Simulation summary

We ran r²SCAN+rVV10 shifted to the HSE06 gap on C14H14Cl2N4Pb (P2/c) and found that its direct-transition absorption onset at α = 1 × 10⁴ cm⁻¹ is 2.92 eV, its calculated optical absorption onset relative to E_g is 0.07 eV, its direct-transition absorption onset at α = 10 × 10⁴ cm⁻¹ is 3.60 eV, its 589 nm absorption coefficient due to k-conserving transitions is 0.00 per μm and its ideal PCE at 0.5 μm absorber thickness (direct transitions only) is 4.0 %. We ran MEAM (force field) on Ni2Fe3Mn (C2/m) and found that its volume is 11.7 Å³/atom. When InBe2CsF8 (C2/m) is calculated with r²SCAN, the volume is 16.2 Å³/atom. When Ni16Y7 (I-42m) is calculated with r²SCAN, the ρ × λ (worst axis) is 36.5 ×10⁻¹⁶ Ω m² and the transport spin polarization P_t is -11 %. When CdHoLiP2 (Pnma) is calculated with r²SCAN, the volume is 20.3 Å³/atom. We ran r²SCAN+rVV10 on GaLa3P4 (P21/m) and found that its mass per unit volume is 5.19 g/cm^3, its energy relative to the most stable decomposition products is 47 meV per atom, its cohesive energy E_c is 5.18 eV atom⁻¹ and its density of states at the Fermi level is 0.03 per eV per atom. When Mg12In3Bi (P4/mmm) is calculated with BEEF-vdW (remark: doubtful), the DOS within ~0.4 eV of E_F is 0.386 states/eV per atom. When NbP (P-6m2) is calculated with r²SCAN, the F_vib including zero-point energy at 50 K is 50 meV per atom, the F_vib including zero-point energy at 100 K is 49 meV per atom, the F_vib including zero-point energy at 200 K is 40 meV per atom, the F_vib including zero-point energy at 298 K is 22 meV per atom, the F_vib including zero-point energy at 600 K is -74 meV per atom and the F_vib including zero-point energy at 1000 K is -258 meV per atom. We ran HLE17 on WBa2O5 (Pnma) and found that its calculated direct band gap is 2.926 eV. In experiments on it, the band gap is 3.9 eV (powder, UV-vis diffuse reflectance). We ran r²SCAN on MnLaN2 (Pmmn) and found that its lanthanum electric field gradient (V_zz) is 4.51 ×10²¹ V/m², its electric field gradient asymmetry η at the lanthanum nucleus is 0.30, its magnitude of C_Q(La) is 22.5 MHz, its La NQR frequency ν_NQR (highest line) is 4.77 MHz, its manganese electric field gradient (V_zz) is -2.23 ×10²¹ V/m² and its electric field gradient asymmetry η at the manganese nucleus is 0.22. We ran r²SCAN on Ac2PH2I (P-3m1) and found that its in-plane electron effective mass m*_ab is 0.63 m_0 and its electron effective mass along c is 0.31 m_0. We ran MS2 on Ti2Al2BiY2KO12 (P1) and found that its formation enthalpy is -2.96 eV atom⁻¹. When Zn5Pt2La (Immm) is calculated with r²SCAN, the lanthanum electric field gradient (V_zz) is 15.9 ×10²¹ V/m², the electric field gradient asymmetry η at the lanthanum nucleus is 0.27, the magnitude of C_Q(La) is 79.0 MHz and the La NQR frequency ν_NQR (highest line) is 16.8 MHz. When defect chalcopyrite Ga2CdTe4 is calculated with r²SCAN+rVV10, the hole effective mass m_h* in the (001) plane is 0.57 m_0 and the hole mass parallel to the c-axis is 0.60 m_0. We ran r²SCAN+U on KCrUO6 (P21/c) and found that its electron effective mass m_e* along the b direction is 16 m_0. When Sc8C3OS3 (R-3m) is calculated with r²SCAN, the Sc 3d PDOS per atom integrated over occupied states is 1.7, the Sc 3d-band center vs. E_F (occupied states) is -2.96 eV, the C 2p PDOS per atom integrated over occupied states is 3.5, the C 2p-band center vs. E_F (occupied states) is -2.51 eV, the O 2p PDOS per atom integrated over occupied states is 5.0 and the O 2p-band center vs. E_F (occupied states) is -5.99 eV. When CoGeIrO6 (P-31c) is calculated with HSE06, the largest sphere-integrated Co moment magnitude is 2.64 Bohr magnetons, the largest sphere-integrated Ir moment magnitude is 1.10 Bohr magnetons and the largest sphere-integrated O moment magnitude is 0.17 Bohr magnetons. When In2ScLi3O6 (C2/m) is calculated with r²SCAN, the electron band mass is 0.45 m_0. We ran the study of a defect (r²SCAN, against HSE06's band edges) on an interstitial iron atom in Al4GeO8 (C2/m) and found that its mid-gap defect formation energy in the most favourable chemical-potential limit is 1.74 eV and its formation energy of the interstitial with the Fermi level at midgap, referenced to the pure element is 1.62 eV. We ran r²SCAN on Ca2LaAg2Al7 (R-3m) and found that its single-crystal elastic constant C11 is 134 GPa, its single-crystal elastic constant C12 is 39.7 GPa, its single-crystal elastic constant C13 is 43.1 GPa, its single-crystal elastic constant C33 is 144 GPa, its single-crystal elastic constant C44 is 51.8 GPa and its single-crystal elastic constant C14 is -2.8 GPa. We ran r²SCAN+rVV10 on the Ir(001)/Ti-terminated tetragonal perovskite-structured PbTiO3(100) interface and found that its metal–substrate distance is 1.71 angstrom. When GaTi6O (R-3) is calculated with MACE-MPA-0 (machine-learned potential), the lowest zone-center optical phonon frequency (negative if imaginary) is 95.88 cm^-1. We ran r²SCAN+rVV10 on YSnVS5 (P21/m) and found that its largest atomic magnetic moment is 1.61 Bohr magnetons, its net magnetization is 0.00 T and its lowest energy among non-FM spin configurations, referenced to FM is -61 meV per magnetic atom. When In2Sn2Se5 (C2/m) is calculated with r²SCAN+rVV10, the Se 4p PDOS per atom integrated over occupied states is 4.5 and the mean energy of the filled selenium 4p states measured from the valence band edge is -3.42 eV. When the (001) surface of YScN2 (I41/amd) (11.6 Å film) is calculated with LDA, the calculated bandgap is 0.00 eV. We ran r²SCAN on WNbHfC3 (P3m1) and found that its volume is 11.3 Å³/atom. When Ga2Zn3Sr3 (Cmcm) is calculated with r²SCAN, the mean Bader charge on strontium atoms is 1.29 e, the mean Bader charge on zinc atoms is -0.71 e and the mean Bader charge on gallium atoms is -0.87 e. When V3TiO8 (P1) is calculated with r²SCAN+U, by a search for non-collinear orders, the net moment μ_net with unconstrained spin directions is 3.00 μB per formula unit. When HfK2I2Br4 (I4/mmm) is calculated with r²SCAN+rVV10, the shortest Hf–Br bond length is 2.59 angstrom, the shortest Hf–I bond length is 2.87 angstrom and the shortest K–I bond length is 3.73 angstrom. We ran r²SCAN on Zr3NbFe8 (R3m) and found that its Fermi-level density of states is 0.68 per eV per atom. We ran r²SCAN on Ni3CoSi4 (P21/m) and found that its formation enthalpy is -0.47 eV atom⁻¹. When Y migration by the vacancy mechanism in Al2O3 (R-3c) (corundum, on Al's site, paired with a vacancy of Al, charge -3) is calculated with r²SCAN, the 3D migration energy barrier E_m is 2.45 eV and the highest TS energy among impurity hops is 2.45 eV.